Compound & Space group & Case & Functional & Remark & Result & measured \\
\hline
IrNb3Te6 & P6322 & - & r2SCAN meta-GGA & - & formation energy -0.4 eV per atom & - \\
Li₂SnF₆ & #136 & temp. 300 K & r2SCAN meta-GGA & - & lattice thermal conductivity (a) 2.9 W/(m K); lattice thermal conductivity (b) 2.9 W/(m K); lattice thermal conductivity (c) 2.1 W/(m K) & - \\
Dion–Jacobson layered perovskite RbCa₂Nb₃O₁₀ & - & holes & HSE06+SOC & - & Seebeck coefficient at 900 K (doping 1e+18 per cm³) 809 μV/K; Seebeck coefficient at 900 K (doping 1e+19 per cm³) 611 μV/K; Seebeck coefficient at 900 K (doping 1e+20 per cm³) 412 μV/K; Seebeck coefficient at 900 K (doping 1e+21 per cm³) 210 μV/K & - \\
Mg2HgCdS4 & I-42m & at 300 K & r2SCAN meta-GGA & - & cubic forces at classical thermal displacements percent of harmonic 24; four phonon percent of heat carrying phonons scattering 23; tunnelling percent of conductivity 3 & - \\
Al₇PAs₅Sb & #160 & using the Ga₇PAs₅Sb cell parameters & r²SCANh+SOC & - & calculated smallest direct gap 1.517 eV & - \\
K₄ZnAs₂ & #166 & Zn antisite on the As site, in the growth limit that most favours this defect & r²SCAN+rVV10 with HSE06 band edges & - & formation energy with Fermi level at valence band top (charge +2) 0.97 eV; formation energy with Fermi level at valence band top (charge +1) 0.77 eV; formation energy with Fermi level at valence band top (charge 0) 1.46 eV; formation energy with Fermi level at valence band top (charge -1) 3.06 eV & - \\
YSc2O4 & Cmcm & - & r2SCAN meta-GGA & - & interband ε2 (3 eV) 0.45; interband ε2 (5 eV) 0.06 & - \\
Sc₂TcCo & #225 & - & r²SCAN+rVV10 & - & density 6.33 g/cm³; energy above competing phases 135 meV/atom; cohesive energy 5.15 eV/atom; states at Fermi level 0.60 per eV per atom & - \\
L10 NiPd & #123 & - & r2SCAN meta-GGA & - & lowest optical phonon at the zone centre (negative if imaginary) 178.9 cm⁻¹ & - \\
Ca₂MgPt₄Al₃ & #115 & Ag on the Mg site, substitution level 1/4 & r2SCAN meta-GGA & - & lattice constant a 4.160 Å; lattice constant c 10.89 Å; mean distance from the doped site to its 8 nearest neighbours 2.793 Å; change in volume per atom -0.108 % & - \\
Ga2VCl8 & C2/c & - & r²SCAN+U+rVV10 & - & mean Bader basin volume (Ga) 10.9 Å³; mean Bader basin volume (V) 11.4 Å³; mean Bader basin volume (Cl) 30.3 Å³ & - \\
Hf₃Rh₂Sn₃ & #189 & - & r2SCAN meta-GGA & - & reflectance (450 nm) 51 %; reflectance (550 nm) 52 %; reflectance (633 nm) 55 %; reflectance (650 nm) 56 % & - \\
Cd2SnSiAs4 & I-42m & - & r2SCAN meta-GGA & - & volume 26 Å³ per atom & - \\
Cs2K4Mg2O5 & C2/m & - & r2SCAN meta-GGA & - & nearest neighbours (Mg–O) 1.89 Å; nearest neighbours (K–O) 2.62 Å; nearest neighbours (Cs–O) 3.09 Å & - \\
Ba₂MnSnO₆ & #225 & - & r²SCAN+U & - & energy above hull 71 meV/atom; density 6.97 g/cm³; formation energy with spin-orbit coupling -2.472 eV/atom & - \\
Cu₂HgSiSe₃S & #8 & electrons & HSE06+SOC & - & highest power factor over relaxation time (with a coefficient of at least 100 microvolt per K, 300 K) 1.5 ×10¹⁰ W/(m K² s); highest power factor over relaxation time (with a coefficient of at least 100 microvolt per K, 600 K) 4.3 ×10¹⁰ W/(m K² s) & - \\
Sr2Cu4Sb3As & P-4m2 & - & r2SCAN meta-GGA & - & quadrupole coupling size (As) 141 MHz; highest NQR line (As) 70.4 MHz & - \\
PbHfO₃ & #160 & - & DFT-LDA & - & volume 14 Å³ per atom & PbHfO3 (Pbam): volume 14.12 Å³/atom (diffraction) \\
TlScGeBr₆ & #149 & - & r²SCAN+rVV10 shifted to the HSE06 gap & - & refractive index at 589 nm (across c) 2.25; refractive index at 589 nm (along c) 2.16 & - \\
Hf₃PbO₈ & #71 & (001) plane strained biaxially by -3%, remaining dimensions unchanged & HSE12 & - & calculated band gap 4.1 eV & - \\
Ba3NbAs3O & Pnma & at 600 K & r²SCAN+rVV10 & - & cubic forces at classical thermal displacements percent of harmonic 25; four phonon percent of heat carrying phonons scattering 10; tunnelling percent of conductivity 16 & - \\
NaLiIrF₆ & #163 & - & r2SCAN meta-GGA & - & effective density of valence states at 300 K 1.9e+21 per cm³; distance to the next valence band of its spin 0.00 eV; distance to the valence top of the other spin 0.28 eV & - \\
CuPS₃ & #136 & temp. 300 K & r2SCAN meta-GGA & - & lattice thermal conductivity (a) 3.2 W/(m K); lattice thermal conductivity (b) 3.2 W/(m K); lattice thermal conductivity (c) 3.9 W/(m K) & - \\
a-In₀.₆₄Ga₀.₃₆Ox & - & - & r²SCAN+rVV10 & a learned potential made the glass & density 6.42 g/cm³ & - \\
HfPd2Pt & I4/mmm & - & r2SCAN meta-GGA & - & plasma frequency 4.43 eV; rms Fermi velocity 6.06 ×10⁵ m/s; resistivity times mean free path 16.2 ×10⁻¹⁶ Ω m²; lowest plasma frequency 3.95 eV; highest plasma frequency 5.26 eV; resistivity times mean free path along best axis 12.5 ×10⁻¹⁶ Ω m² & - \\
NiCu₄Al₅ & #12 & - & r2SCAN meta-GGA & - & density 5.55 g/cm³; energy above competing phases 32 meV/atom; cohesive energy 4.14 eV/atom; states at Fermi level 0.23 per eV per atom & - \\
RbLiGeF₆ & #149 & shear strain of +2.4% between the [0001] and [11̄00] directions & HSE06+BSE & - & binding energy of the lowest direct exciton 3.099 eV; energy of the lowest bright exciton 6.540 eV; refractive index at 589 nm with excitons 1.439 & - \\
LaPd₅/ZnO(101̄0) & - & - & r2SCAN meta-GGA & - & interface energy -0.37 J/m² & - \\
pyrite-type RuTe₂ & - & holes & r²SCAN+SOC & The undoped crystal's own electrons and holes change the coefficient by 10 μV/K or more up to 10¹⁸ per cm³ at 300 K, up to 10²⁰ at 600 K and up to 10²¹ at 900 K, and the second set's often at heavier doping and lower temperature too. Those values, of which some even have their sign reversed, hang on the gap, and on giving electrons and holes the same relaxation time. r2SCAN usually makes a gap too narrow. HSE06 gives these bands a gap of 0.72 eV & highest power factor over relaxation time (300 K) 36 ×10¹⁰ W/(m K² s); highest power factor over relaxation time (600 K) 48 ×10¹⁰ W/(m K² s); highest power factor over relaxation time (900 K) 47 ×10¹⁰ W/(m K² s) & - \\
Mg₂Ni₁₂P₇ & #174 & - & r2SCAN meta-GGA & - & mean Bader basin volume (Mg) 5.5 Å³; mean Bader basin volume (Ni) 10.7 Å³; mean Bader basin volume (P) 15.3 Å³ & - \\
HfMnRu₂ & #123 & - & MACE-MPA-0 (machine-learned potential) & - & lowest optical phonon at the zone centre (negative if imaginary) 124.8 cm⁻¹ & - \\
Cd₃Se₂S & #9 & electrons & r²SCAN+SOC & - & highest power factor over relaxation time (300 K) 1.3 ×10¹⁰ W/(m K² s); highest power factor over relaxation time (600 K) 3.7 ×10¹⁰ W/(m K² s); highest power factor over relaxation time (900 K) 6.6 ×10¹⁰ W/(m K² s) & - \\